Within DFT (r2SCAN), YAgZn4 in P6/mmm is found to have a shear modulus of 37.6 GPa, a Young's modulus of 98.1 GPa, a Poisson ratio of 0.31, a density of 7.23 g/cm³, a hydrostatic bulk modulus of 82.4 GPa and a universal anisotropy index of 0.45. Within optPBE-vdW, Zr2RhZn in Fm-3m (remark: without LO-TO splitting) is found to have a highest zone-center phonon of 175 cm-1. Within r2SCAN+rVV10, C8H20AgBiI5N in P-1 is found to have an electron mass (at 16° from [101]) of 1.5 m_e, an electron mass (at 11° from [110]) of 5.2 m_e and an electron mass (at 14° from [1−1−1]) of 8.1 m_e. Within r2SCAN+rVV10 with HSE06 band edges, Re on W's site in WMoSe4 in P-6m2 is found to have a zero phonon line (hole capture at charge 0) of 1.06 eV, a relaxation energy (hole capture at charge 0) of 0.20 eV, a mean phonon energy (hole capture at charge 0) of 16 meV, a lower bound on the Huang Rhys factor (hole capture at charge 0) of 12.3, a classical barrier to nonradiative capture (hole capture at charge 0) of 0.95 eV and an emission peak if radiative (hole capture at charge 0) of 0.87 eV. hexagonal GaPdY in P-62m, no. 189 was studied in DFT (r2SCAN), where its volume equals 19.6 Å³/atom. rhombohedral Ba2LaO6Ru in R-3, no. 148 was studied in PET-OMat-S (machine-learned potential) (remark: not the ground state), where its volume equals 16.0 Å³/atom. Experimentally, Ba2LaO6Ru (P-1) has a volume of 15.59 Å³/atom (diffraction). tetragonal AlCu2InTe4 in I-4, no. 82 was studied in r2SCAN+rVV10 and r2SCAN, where its hole Frohlich coupling equals 0.264, its hole polaron binding equals 6.5 meV and its mean longitudinal polar phonon equals 24 meV. Within r2SCAN+U, orthorhombic F3FeNa in Pnma, no. 62 is found to have a gap slope with pressure of 29.7 meV/GPa, a theoretical gap slope with log volume of -2.09 eV, a theoretical least direct gap slope with log volume of -2.09 eV, a log moment slope with log volume of 0.04 and a hydrostatic bulk modulus of 70.3 GPa. Within r2SCAN+rVV10, triclinic Cl8CsH2U in P-1, no. 2 is found to have a volume of 26.6 Å³/atom. monoclinic Br4CsNaZn in P21/m, no. 11 was studied in r2SCAN+rVV10, where its volume equals 32.4 Å³/atom. cubic CdNi4Yb in F-43m, no. 216 was studied in DFT (r2SCAN), where its nearest neighbours (Ni–Ni) equals 2.44 Å, its nearest neighbours (Ni–Cd) equals 2.87 Å and its nearest neighbours (Yb–Ni) equals 2.88 Å. LiMgCrF6 in P-31c was studied in r2SCAN+U, where its energy above hull equals 11 meV/atom and its density equals 3.53 g/cm³. The (001) surface of SnN2Se2 in C2/m (ending in N over N, from the bulk band edges) was studied in hybrid DFT (HSE06), where its surface electron affinity equals 5.04 eV. orthorhombic BrCLa2N3 in Cmmm, no. 65 was studied in r2SCAN+SOC, where its valence spin splitting equals 0.00 meV, its valence spin splitting coefficient α equals 0.00 eV Å, its conduction spin splitting equals 0.00 meV and its conduction spin splitting coefficient α equals 0.00 eV Å. Tm6FeSb2 in P-62m was studied in r2SCAN+rVV10, where its resistivity times mean free path along worst axis equals 38.3 ×10⁻¹⁶ Ω m² and its spin polarisation of current equals 40 %. orthorhombic CLa2N6Si4 in Pnma, no. 62 was studied in DFT (r2SCAN), where its nearest neighbours (Si–N) equals 1.70 Å, its nearest neighbours (Si–C) equals 1.91 Å and its nearest neighbours (La–N) equals 2.40 Å. Within DFT (r2SCAN), RaSrEuSbO6 in C2/c is found to have a theoretical least direct gap of 0.60 eV and a theoretical band gap with spin-orbit coupling of 0.52 eV. monoclinic As3Mo2P in Cm, no. 8 was studied in DFT (r2SCAN), where its reflectance (450 nm) equals 49 %, its reflectance (550 nm) equals 46 %, its reflectance (633 nm) equals 46 % and its reflectance (650 nm) equals 47 %. Within r2SCAN shifted to the HSE06 gap, CuScSe2 in Pnma is found to have a theoretical onset above band gap of 0.36 eV, an onset of direct absorption at 10 per μm of 2.41 eV, a direct absorption at 589 nm of 0.45 per μm and an efficiency of an ideal solar cell 0.5 μm thick by direct absorption of 16.2 %. The (20-25) surface of B6As in R-3m was studied in r2SCAN+rVV10, where its surface energy equals 3.16 J/m2. Within hybrid DFT (HSE06), Cu2Al2SeS3 in C2 is found to have an electronic permittivity of 5.69, a refractive index of 2.39, a birefringence of 0.020, a reflectance below the gap of 0.167 and an electronic polarisability of 22.3 Å³ per formula unit. MgTa3B8 in P6/mmm was studied in DFT (r2SCAN), where its nearest neighbours (B–B) equals 1.77 Å, its nearest neighbours (Ta–B) equals 2.40 Å and its nearest neighbours (Mg–B) equals 2.52 Å. Within DFT (r2SCAN), Ba3Mg2Ag4 in C2/m is found to have an interband ε2 (3 eV) of 4.1 and an interband ε2 (5 eV) of 3.0. Ba2Fe2O5 in C2/c was studied in r2SCAN+U, where its mean Bader basin volume (Ba) equals 24.0 Å³, its mean Bader basin volume (Fe) equals 9.6 Å³ and its mean Bader basin volume (O) equals 15.7 Å³. Ga substituting for Ti in ZrTiTe4 in P2/m (1 in 4) was studied in DFT (r2SCAN) (remark: doubtful: it includes the strain energy of another functional's geometry), where its substitution energy equals 2.52 eV. monoclinic Nb2O5 in P21/m, no. 11 (at 300 K) was studied in r2SCAN+rVV10, where its frequency below which heat is carried (50%) equals 75 cm-1 and its frequency below which heat is carried (90%) equals 307 cm-1. Within DFT (r2SCAN), cubic antiperovskite Mg3NSb is found to have a volume of 16.4 Å³/atom. Within DFT (r2SCAN), tetragonal Ge3Nb5 is found to have an interband ε2 (3 eV) of 16 and an interband ε2 (5 eV) of 12. Within DFT (r2SCAN), tetragonal Ca5Zn3 in P4/mmm, no. 123 (remark: metallic, and in good metals electrons carry most of the heat) is found to have a bulk over shear modulus of 1.47, a longitudinal sound speed of 4.33 km/s, a transverse sound speed of 2.59 km/s, a mean sound speed of 2.87 km/s, a Debye temperature of 278 K and a minimum lattice thermal conductivity of 0.56 W/(m K). Within r2SCAN+rVV10, cubic AgAsBa2 in Fm-3m, no. 225 is found to have an energy above hull of 79 meV/atom, a cohesive energy of 3.54 eV/atom and a density of 6.00 g/cm³. a bilayer with MoSSe on top of Mo0.25W0.75Te2 was studied in r2SCAN+rVV10 with HSE06 band edges (remark: this method failed a lab check: barrier for holes), where its hole barrier from the lower sheet into the upper equals 0.724 eV. The (001) surface of Ho4Sb3 in I4/mmm (another cut) was studied in DFT (PBEsol), where its surface energy equals 0.80 J/m2.